First-principles data

Compound, Space group, Case, Method, Result, experiment
YMoC2, Pnma, -, r2SCAN meta-GGA, calculated bandgap energy 0.00 eV, -
Sb2O3, Pccn, -, r2SCAN meta-GGA, r2SCAN-calculated ε_inf 4.78, -
face-centered cubic Re, -, -, GGA-PBEsol, calculated bandgap energy 0.00 eV, "Re (P63/mmc): band gap = 0 eV (a metal, no gap)"
ordered Ba0.5Sr0.5Pt2, F-43m, -, GGA-PBE, formation energy -0.80 eV per atom, -
Na, Im-3m, at 8 GPa, GGA-PBEsol, density of states within about 0.2 eV of the Fermi energy 0.358 states/eV per atom; ⟨v_F⟩ 11.76 10⁵ m/s; modulus of rigidity (Hill average) 6.19 GPa; VRH-averaged elastic modulus E 17.47 GPa; stiffness matrix element C11 35.37 GPa; stiffness matrix element C12 31.56 GPa, "Na (Im-3m) at ambient pressure: C11 = 7.39 GPa (single crystal, 299 K, low reliability), C12 = 6.2 GPa (300 K); Na (bcc, Im-3m) at ambient pressure: shear modulus = 2.53 GPa (298 K), Young's modulus = 6.8 GPa (298 K)"
CrGaS2, R3m, -, r2SCAN+rVV10, highest magnetic moment on any atom 2.80 Bohr magnetons; saturation magnetization 0.48 T; absolute DOS spin polarization at E_F 81 %; energy of the lowest non-ferromagnetic order relative to the ferromagnetic state 4 meV per magnetic atom, -
AlCu, Pmma, -, GGA-PBEsol, room-temperature resistivity 6.5 uOhm cm, AlCu (body-centered orthorhombic): resistivity = 11.4 μΩ cm
φ-AgIn2, -, -, GGA-PBEsol, room-temperature resistivity 10.3 uOhm cm, -